First-principles data

PET-OMAD-S (machine-learned potential) gives B2 PdSc an isotropically averaged linear thermal expansion coefficient (TEC) at 300 K of 14.80 ppm/K, a mean Gruneisen parameter ⟨γ⟩ (300 K) of 2.202, a constant-pressure heat capacity (Cp) at 300 K of 49.18 J/(mol K) and a S_298.15 of 78.70 J/(mol K).
PBEsol predicts that rock-salt SrS has an isotropically averaged linear thermal expansion coefficient (TEC) at 300 K of 13.35 ppm/K, a mean Gruneisen parameter ⟨γ⟩ (300 K) of 1.452, a constant-pressure heat capacity (Cp) at 300 K of 48.08 J/(mol K) and a S_298.15 of 67.74 J/(mol K). Measurements on it find a linear thermal expansion coefficient of 14 10⁻⁶/K (rock salt, 298 K), a heat capacity of 48.7 J/(mol K) (298 K) and a standard entropy of 16.3 cal/(mol K) (298.15 K, low-temperature calorimetry).
PBEsol predicts that CaF2-type Al2Pt has an isotropically averaged linear thermal expansion coefficient (TEC) at 300 K of 8.082 ppm/K, a mean Gruneisen parameter ⟨γ⟩ (300 K) of 1.525, a constant-pressure heat capacity (Cp) at 300 K of 69.60 J/(mol K) and a S_298.15 of 87.84 J/(mol K).
PBEsol gives In4AuAg in P4/mmm an isotropically averaged linear thermal expansion coefficient (TEC) at 300 K of 20.34 ppm/K, a mean Gruneisen parameter ⟨γ⟩ (300 K) of 2.113, a constant-pressure heat capacity (Cp) at 300 K of 154.02 J/(mol K) and a S_298.15 of 281.28 J/(mol K).
PBEsol predicts that rock-salt CsBr in Fm-3m has an isotropically averaged linear thermal expansion coefficient (TEC) at 300 K of 37.35 ppm/K, a mean Gruneisen parameter ⟨γ⟩ (300 K) of 1.595, a constant-pressure heat capacity (Cp) at 300 K of 52.18 J/(mol K) and a S_298.15 of 117.04 J/(mol K). Experimentally, CsBr (Pm-3m) has a linear thermal expansion coefficient of 47.9 10⁻⁶/K (293 to 323 K), a Grüneisen parameter of 1.98, a heat capacity of 52.93 J/(mol K) (298 K) and a standard entropy of 113 J/(mol K) (298 K).
PBEsol gives Mo3CP2 in R32 an isotropically averaged linear thermal expansion coefficient (TEC) at 300 K of 5.237 ppm/K, a mean Gruneisen parameter ⟨γ⟩ (300 K) of 1.561, a constant-pressure heat capacity (Cp) at 300 K of 124.68 J/(mol K) and a S_298.15 of 115.74 J/(mol K).
PBEsol gives Mg2Ge2As3P in C2 an isotropically averaged linear thermal expansion coefficient (TEC) at 300 K of 3.521 ppm/K, a mean Gruneisen parameter ⟨γ⟩ (300 K) of 0.397, a constant-pressure heat capacity (Cp) at 300 K of 182.40 J/(mol K) and a S_298.15 of 252.72 J/(mol K).
PET-OMAD-S (machine-learned potential) gives B2 RuSc in Pm-3m an isotropically averaged linear thermal expansion coefficient (TEC) at 300 K of 9.007 ppm/K, a mean Gruneisen parameter ⟨γ⟩ (300 K) of 1.557, a constant-pressure heat capacity (Cp) at 300 K of 47.28 J/(mol K) and a S_298.15 of 62.12 J/(mol K).
PET-OMAD-S (machine-learned potential) gives PtNi3Ti4Ge4 in P-43m an isotropically averaged linear thermal expansion coefficient (TEC) at 300 K of 8.009 ppm/K, a mean Gruneisen parameter ⟨γ⟩ (300 K) of 1.443, a constant-pressure heat capacity (Cp) at 300 K of 276.1 J/(mol K) and a S_298.15 of 328.1 J/(mol K).
PET-OMAD-S (machine-learned potential) predicts that chalcopyrite CuInSe2 in I-42d has an isotropically averaged linear thermal expansion coefficient (TEC) at 300 K of 6.850 ppm/K, a mean Gruneisen parameter ⟨γ⟩ (300 K) of 0.748, a constant-pressure heat capacity (Cp) at 300 K of 96.12 J/(mol K) and a S_298.15 of 162.16 J/(mol K). As measured, CuInSe2 (I-42d) has a linear thermal expansion coefficient of 6.6 10⁻⁶/K (chalcopyrite, 300 K) and a standard entropy of 163 J/(mol K) (298 K, EMF).
PBEsol predicts that Cu2InGaSe4 in I-4 has an isotropically averaged linear thermal expansion coefficient (TEC) at 300 K of 7.390 ppm/K, a mean Gruneisen parameter ⟨γ⟩ (300 K) of 0.852, a constant-pressure heat capacity (Cp) at 300 K of 191.12 J/(mol K) and a S_298.15 of 304.24 J/(mol K).
PBEsol gives InAlP2 in Cm an isotropically averaged linear thermal expansion coefficient (TEC) at 300 K of 3.027 ppm/K, a mean Gruneisen parameter ⟨γ⟩ (300 K) of 0.436, a constant-pressure heat capacity (Cp) at 300 K of 86.84 J/(mol K) and a S_298.15 of 108.00 J/(mol K).
PET-OMAD-S (machine-learned potential) gives HfSi in Fm-3m an isotropically averaged linear thermal expansion coefficient (TEC) at 300 K of 7.335 ppm/K, a mean Gruneisen parameter ⟨γ⟩ (300 K) of 1.339, a constant-pressure heat capacity (Cp) at 300 K of 44.84 J/(mol K) and a S_298.15 of 59.72 J/(mol K).
r2SCAN gives Ga2AgCuSe4 in I-4 an isotropically averaged linear thermal expansion coefficient (TEC) at 300 K of 8.345 ppm/K, a mean Gruneisen parameter ⟨γ⟩ (300 K) of 0.938, a constant-pressure heat capacity (Cp) at 300 K of 191.20 J/(mol K) and a S_298.15 of 308.24 J/(mol K).
r2SCAN predicts that CoSn2 in Fm-3m has an isotropically averaged linear thermal expansion coefficient (TEC) at 300 K of 13.43 ppm/K, a mean Gruneisen parameter ⟨γ⟩ (300 K) of 1.976, a constant-pressure heat capacity (Cp) at 300 K of 74.64 J/(mol K) and a S_298.15 of 111.30 J/(mol K).
PBEsol predicts that rock-salt RbI in Fm-3m has an isotropically averaged linear thermal expansion coefficient (TEC) at 300 K of 41.41 ppm/K, a mean Gruneisen parameter ⟨γ⟩ (300 K) of 1.622, a constant-pressure heat capacity (Cp) at 300 K of 52.54 J/(mol K) and a S_298.15 of 118.24 J/(mol K). Experiment gives it a linear thermal expansion coefficient of 41.5 10⁻⁶/K (300 K), a Grüneisen parameter of 1.511 (rock salt, single crystal, 298 K), a heat capacity of 53.2 J/(mol K) (298 K) and a standard entropy of 28.21 cal/(mol K) (298 K).
PET-OMAD-S (machine-learned potential) predicts that Mg5SrN2Sb2 in I4/mmm has an isotropically averaged linear thermal expansion coefficient (TEC) at 300 K of 16.10 ppm/K, a mean Gruneisen parameter ⟨γ⟩ (300 K) of 1.748, a constant-pressure heat capacity (Cp) at 300 K of 227.5 J/(mol K) and a S_298.15 of 281.8 J/(mol K).
PBEsol gives half-Heusler AlLiGe an isotropically averaged linear thermal expansion coefficient (TEC) at 300 K of 13.26 ppm/K, a mean Gruneisen parameter ⟨γ⟩ (300 K) of 1.176, a constant-pressure heat capacity (Cp) at 300 K of 66.48 J/(mol K) and a S_298.15 of 73.47 J/(mol K).
PET-OMAD-S (machine-learned potential) gives Nb6PdRh in Pm-3 an isotropically averaged linear thermal expansion coefficient (TEC) at 300 K of 7.298 ppm/K, a mean Gruneisen parameter ⟨γ⟩ (300 K) of 1.665, a constant-pressure heat capacity (Cp) at 300 K of 194.16 J/(mol K) and a S_298.15 of 293.76 J/(mol K).
PET-OMAD-S (machine-learned potential) gives CuBS2 in I-42d an isotropically averaged linear thermal expansion coefficient (TEC) at 300 K of 7.118 ppm/K, a mean Gruneisen parameter ⟨γ⟩ (300 K) of 1.106, a constant-pressure heat capacity (Cp) at 300 K of 78.44 J/(mol K) and a S_298.15 of 81.60 J/(mol K).
r2SCAN gives In5Al3Pd4 in P-43m an isotropically averaged linear thermal expansion coefficient (TEC) at 300 K of 12.51 ppm/K, a mean Gruneisen parameter ⟨γ⟩ (300 K) of 1.893, a constant-pressure heat capacity (Cp) at 300 K of 295.9 J/(mol K) and a S_298.15 of 457.4 J/(mol K).
PBEsol gives Ta4As3P5 in P1 an isotropically averaged linear thermal expansion coefficient (TEC) at 300 K of 5.708 ppm/K, a mean Gruneisen parameter ⟨γ⟩ (300 K) of 1.239, a constant-pressure heat capacity (Cp) at 300 K of 268.3 J/(mol K) and a S_298.15 of 306.1 J/(mol K).
PBEsol gives Nb3Pd in Pm-3n an isotropically averaged linear thermal expansion coefficient (TEC) at 300 K of 6.625 ppm/K, a mean Gruneisen parameter ⟨γ⟩ (300 K) of 1.670, a constant-pressure heat capacity (Cp) at 300 K of 99.28 J/(mol K) and a S_298.15 of 142.20 J/(mol K).
LDA predicts that CsCl-type AlRu has an isotropically averaged linear thermal expansion coefficient (TEC) at 300 K of 7.656 ppm/K, a mean Gruneisen parameter ⟨γ⟩ (300 K) of 1.842, a constant-pressure heat capacity (Cp) at 300 K of 45.68 J/(mol K) and a S_298.15 of 50.20 J/(mol K).
PET-OMAD-S (machine-learned potential) gives fluorite-type In2Au an isotropically averaged linear thermal expansion coefficient (TEC) at 300 K of 20.77 ppm/K, a mean Gruneisen parameter ⟨γ⟩ (300 K) of 2.417, a constant-pressure heat capacity (Cp) at 300 K of 76.74 J/(mol K) and a S_298.15 of 142.95 J/(mol K).
PET-OMAD-S (machine-learned potential) predicts that InAl7Pd4 in P-43m has an isotropically averaged linear thermal expansion coefficient (TEC) at 300 K of 13.11 ppm/K, a mean Gruneisen parameter ⟨γ⟩ (300 K) of 2.067, a constant-pressure heat capacity (Cp) at 300 K of 282.6 J/(mol K) and a S_298.15 of 358.8 J/(mol K).
r2SCAN predicts that Al3Sc in R-3m has an isotropically averaged linear thermal expansion coefficient (TEC) at 300 K of 11.76 ppm/K, a mean Gruneisen parameter ⟨γ⟩ (300 K) of 1.542, a constant-pressure heat capacity (Cp) at 300 K of 90.48 J/(mol K) and a S_298.15 of 91.32 J/(mol K). As measured, Al3Sc (Pm-3m) has a linear thermal expansion coefficient of 16 10⁻⁶/K (polycrystal, 298 to 1173 K, push-rod dilatometry).
PBEsol gives CsCl-type RuSi an isotropically averaged linear thermal expansion coefficient (TEC) at 300 K of 7.764 ppm/K, a mean Gruneisen parameter ⟨γ⟩ (300 K) of 2.195, a constant-pressure heat capacity (Cp) at 300 K of 44.70 J/(mol K) and a S_298.15 of 46.48 J/(mol K).
PET-OMAD-S (machine-learned potential) gives Cu2Ga2Se3S in C2 an isotropically averaged linear thermal expansion coefficient (TEC) at 300 K of 7.826 ppm/K, a mean Gruneisen parameter ⟨γ⟩ (300 K) of 0.883, a constant-pressure heat capacity (Cp) at 300 K of 188.08 J/(mol K) and a S_298.15 of 282.08 J/(mol K).
r2SCAN predicts that BiPt4Sc4Sb3 in P-43m has an isotropically averaged linear thermal expansion coefficient (TEC) at 300 K of 8.862 ppm/K, a mean Gruneisen parameter ⟨γ⟩ (300 K) of 1.772, a constant-pressure heat capacity (Cp) at 300 K of 288.0 J/(mol K) and a S_298.15 of 425.8 J/(mol K).
PET-OMAD-S (machine-learned potential) predicts that TlYTe2 in C2/m has an isotropically averaged linear thermal expansion coefficient (TEC) at 300 K of 19.39 ppm/K, a mean Gruneisen parameter ⟨γ⟩ (300 K) of 1.647, a constant-pressure heat capacity (Cp) at 300 K of 100.84 J/(mol K) and a S_298.15 of 201.80 J/(mol K).
r2SCAN predicts that GaAs in Cmc2_1 has an isotropically averaged linear thermal expansion coefficient (TEC) at 300 K of 5.779 ppm/K, a mean Gruneisen parameter ⟨γ⟩ (300 K) of 0.742, a constant-pressure heat capacity (Cp) at 300 K of 46.54 J/(mol K) and a S_298.15 of 64.64 J/(mol K). Experimentally, GaAs (F-43m) has a linear thermal expansion coefficient of 5.7 10⁻⁶/K (rounded guide value), a Grüneisen parameter of 0.75 (high-temperature value, thermal expansion) and a standard entropy of 64.2 J/(mol K) (298 K). Experimentally, GaAs (zincblende, F-43m) has a heat capacity of 50.6 J/(mol K) (300 K).